Crystal  Space group  Case  Theory  Remark  Result  measured
(C$_4$H$_6$O$_2$)(Br$_2$)  P2$_1$/c  -  r²SCAN+D4  -  magnetic moment per atom 0.00 μB per atom  -
CuPd$_2$Cl$_6$  P$\bar{1}$  -  r²SCAN+rVV10  -  maximum local magnetic moment 0.57 Bohr magnetons; magnetisation μ$_{0M}$ 0.00 T; energy of the lowest non-ferromagnetic order relative to the ferromagnetic state -2.5 meV per magnetic atom  -
cubic zinc monosulfide  -  -  PW91  -  average volume per atom 20.6 Å³/atom  volume 20.51 Å³/atom (diffraction)
Sn$_2$Sb$_4$Te$_2$Se$_3$  R$\bar{3}$m  -  DFT-PBE  -  ρ 6.03 g cm⁻³; energy relative to competing phases 6 meV atom⁻¹; cohesion energy 2.95 eV/atom; DOS at the Fermi level 0.022 per eV per atom  -
Zr$_2$SnGeO$_8$  I$\bar{4}$2m  -  HSE06@PBE  -  calculated band gap E$_g$ 4.25 eV  -
Ca$_2$CdIn  Fm$\bar{3}$m  -  DFT-r2SCAN  -  electrical resistivity due to phonon scattering at room temperature in the direction of highest conductivity, calculated with r²SCAN 19.47 μΩ-cm; maximum-to-minimum directional resistivity ratio from the r²SCAN functional 1; ρ$_{ph}$(77 K) from Ziman's formula with r2SCAN 4.41 μΩ-cm; r2SCAN phonon-limited TCR at room temperature 0.34 % per K; r2SCAN Drude scattering time τ at room temperature 8.7 fs; ħω_p (r²SCAN) 5.37 eV  -
rock-salt NaCl  Fm$\bar{3}$m  -  DFT-HSE06  -  calculated band gap E$_g$ 6.61 eV  band gap 8.5 eV (NaCl structure, approximate value)
K$_3$Fe$_2$O$_3$(PO$_4$)  Cm  -  DFT-PBE  -  magnetic moment per atom 0.00 μB per atom  -
ZrTa$_5$C$_6$  P$\bar{3}$m1  +1% uniaxial strain along [11-20]  DFT-r2SCAN  -  average volume per atom 11.4 Å³/atom  -
BaMg$_2$Al$_2$  I4/mmm  -  DFT-r2SCAN  -  ΔH$_f$ -0.17 eV/atom  -
rubidium germanium tribromide (RbGeBr$_3$)  Pna2$_1$  -  an optimally tuned hybrid (PBE-based)  -  short-range HFX fraction α$_{SR}$ (tuned) 44.3 %; ⟨r²⟩ − ⟨r⟩² of the Wannier function used for tuning 1.84 Å²  -
CsAgPdCl$_6$  F$\bar{4}$3m  -  DFT-HSE06  -  calculated smallest valence-to-conduction band separation at the same k-point 1.15 eV  -
TiWC  I$\bar{4}$m2  -  DFT-PBE  -  near-Fermi-level density of states (DOS, window half-width ≈ 0.2 eV) 0.575 states/eV per atom  -
Hf2Ge  I4/mcm  +0.75% biaxial strain in the (001) plane  DFT-PBEsol  -  average volume per atom 19.0 Å³/atom  -
Ca2NiWO6  R3  -  r²SCAN+U  -  average volume per atom 11.6 Å³/atom  Ca2NiWO6 (P21/c): volume 11.50 Å³/atom (diffraction)
KFePdF$_6$  Pmma  -  r²SCAN linear response, mean field  -  Néel temperature in the mean-field approximation (linear response) 917 K  -
CoPd$_2$Te$_2$  R$\bar{3}$m  -  DFT-r2SCAN  -  ΔH$_f$ -0.15 eV/atom  -
CdHg3Te4  Pmm2  Ga substituting for Hg (site 1 of 4), 1 in 12  r²SCAN+D3(BJ)  -  calculated gap between the highest occupied and lowest unoccupied levels 0.000 eV  -
KTlCl2  I4/mmm  -  r²SCAN+rVV10  -  static k value 17.1  -
gamma-titanium monoaluminide  P4/mmm  -  optB88-vdW  -  calculated band gap E$_g$ 0.00 eV  TiAl (phase not stated): band gap 0 eV (metallic, no gap)
BeZnSeTe  P3m1  -0.75% biaxial strain in the (0001) plane  DFT-PBEsol  -  average volume per atom 22.0 Å³/atom  -
BeTe  F-43m  +2% uniaxial strain along [111]  GFN1-xTB (tight binding)  -  strain energy per atom 4.606 meV atom⁻¹; σ$_{uniaxial}$ (tensile > 0) 3.424 GPa  -
Y$_2$Fe$_3$Ir  R$\bar{3}$m  -  DFT-r2SCAN  -  magnetic moment per atom 1.12 μB per atom  -
fluorite-type PtSn2  Fm-3m  -  DFT-PBEsol  without LO-TO splitting  maximum zone-center phonon frequency (no LO-TO splitting) 144 cm^-1  -